rock-salt silver iodide, spin-restricted; r2SCAN+rVV10; ρ: 6.97 g/cc; cohesive energy (E$_{coh}$): 2.57 eV/atom [measured: AgI (iodargyrite, P63mc): density = 5.684 g/cm³; AgI (phase not stated): cohesive energy = 108.3 kcal/mol]
Sc$_{6}$FeTe$_{2}$ [P-62m, no. 189]; r2SCAN; maximum local magnetic moment: 2.39 μB; μ$_{0M}$: 0.13 T; Fermi-level spin polarization magnitude: 3 %; energetic preference for ferromagnetism over the lowest-lying alternative ordering: 16 meV per magnetic atom
ScAuGe [P6$_{3}$mc, no. 186]; PBEsol; direction-averaged Drude plasma frequency: 1.516 eV; in-plane Drude plasma frequency: 1.657 eV; intraband plasma frequency ω$_{p}$ (E ∥ c): 1.182 eV; direction-averaged ρλ: 72.01 10⁻¹⁶ Ω m²; ab-plane ρ × λ: 73.96 10⁻¹⁶ Ω m²; ρ$_{0λ}$ along c: 68.41 10⁻¹⁶ Ω m²
ThCuSi [P6$_{3}$/mmc, no. 194]; r2SCAN+rVV10; ρ: 8.93 g/cc; signed distance to the hull of all other phases (positive above): -53 meV atom⁻¹; cohesive energy (E$_{coh}$): 5.78 eV/atom; DOS at the Fermi level: 0.80 per eV per atom
Ti2VCN2 [I4/mmm]; PBEsol; wavenumber of the lowest-lying optical phonon at the Brillouin zone centre (negative if imaginary): 228.9 cm^-1; ρ$_{ab}$ (phonon-limited, 300 K): 18.90 uOhm cm; phonon contribution to the c-axis resistivity at 300 K: 63.60 uOhm cm; EPC constant λ: 0.632; electronic mean free path ℓ at 300 K: 3.721 nm
K$_{3}$TlF$_{4}$ [I4/mmm, no. 139]; HSE06; computed band gap E$_{g}$: 5.20 eV
TiMoN [I4$_{1}$md, no. 109]; r2SCAN; wavenumber of the lowest-lying optical phonon at the Brillouin zone centre (negative if imaginary): 118.7 cm^-1
NbIr [Pmma, no. 51]; r2SCAN; density of states within about 0.2 eV of the Fermi energy: 0.904 states/eV per atom; Fermi-surface average of v$_{F}$: 4.383 10⁵ m/s; direction-averaged Drude plasma frequency: 6.424 eV; direction-averaged ρλ: 7.054 10⁻¹⁶ Ω m²
AgNiSn2 [P-3m1]; PBEsol; direction-averaged ρλ: 10.80 10⁻¹⁶ Ω m²; ab-plane ρ × λ: 9.331 10⁻¹⁶ Ω m²; ρ$_{0λ}$ along c: 15.74 10⁻¹⁶ Ω m²; Poisson's ratio (Hill): 0.328; isotropic aggregate V$_{P}$: 4.119 km/s; transverse sound velocity v$_{t}$ of the polycrystalline aggregate: 2.085 km/s
Ba(OH)$_{2}$·H$_{2}$O [Pm, no. 6]; PBEsol; computed smallest direct band-gap energy E$_{g}$,dir: 4.66 eV
Ir$_{3}$As$_{13}$ [R-3, no. 148]; r2SCAN; net magnetic moment μ: 0.00 Bohr magnetons per atom
SrYbNi$_{2}$P$_{2}$ [P6$_{3}$/mmc, no. 194]; r2SCAN; computed band gap E$_{g}$: 0.00 eV
WC-type tantalum nitride, uniaxially strained by +1.5% along [0001]; r2SCAN+SOC; computed band gap E$_{g}$: 0.00 eV [measured: unstrained TaN (ε, hexagonal, P-62m): band gap = 0 eV (a metal, no gap)]
Si$_{2}$(CN$_{2}$)N$_{2}$ [Aea2, no. 41]; r2SCAN+rVV10; computed band gap E$_{g}$: 4.92 eV
YZn$_{2}$ [Imma, no. 74]; r2SCAN+rVV10; V/N: 19.4 A^3/atom
Cs$_{4}$SnCl$_{6}$ [P4/nmm, no. 129]; r2SCAN+rVV10; enthalpy of formation: -1.99 eV/atom
Sc$_{2}$MgGaC [P4/mmm, no. 123]; r2SCAN, for the best-conducting or the mean polarisation; first plasmon energy E$_{p}$ (best-conducting or mean polarisation): 13.39 eV
KZnAs [P63/mmc]; PBEsol; V/N: 25.8 A^3/atom [measured: volume = 26.43 Å³/atom (diffraction)]
B1 yttrium antimonide; PET-OMAD-S (machine-learned potential); bulk modulus B$_{0}$: 66 GPa [measured: bulk modulus = 58 GPa (synchrotron powder X-ray diffraction under pressure)]
Ac$_{2}$Zr$_{3}$O$_{9}$ [Pmma, no. 51]; PBE0; V/N: 15.0 A^3/atom
tetragonal barium peroxide; PBEsol, harmonic; softest optical mode frequency at q = 0 in GGA-PBEsol (negative if unstable): 161 cm^-1; ω$_{max}$(Γ) (PBEsol, no NAC): 916 cm^-1; min ω$_{ph}$(q) over cell-doubling q (PBEsol, < 0 if imaginary): 62 cm^-1; largest imaginary phonon frequency from PBEsol (shown as negative, 0 if none): 0 cm^-1; maximum phonon frequency (PBEsol): 920 cm^-1; ⟨ω$_{ph}$⟩ from PBEsol: 245 cm^-1 [measured: highest zone-centre phonon = 843 cm⁻¹ (powder, Raman)]
Li2SrSiS4 [I-42m]; PBE; bulk modulus B$_{0}$: 43 GPa
CaCu3Ge4O12 [Im-3]; r2SCAN; enthalpy of formation: -1.65 eV/atom
NiGa$_{2}$ [P-3m1, no. 164], using the NiAl$_{2}$ cell parameters; MACE-MPA-0 (machine-learned potential); wavenumber of the lowest-lying optical phonon at the Brillouin zone centre (negative if imaginary): 77.97 cm^-1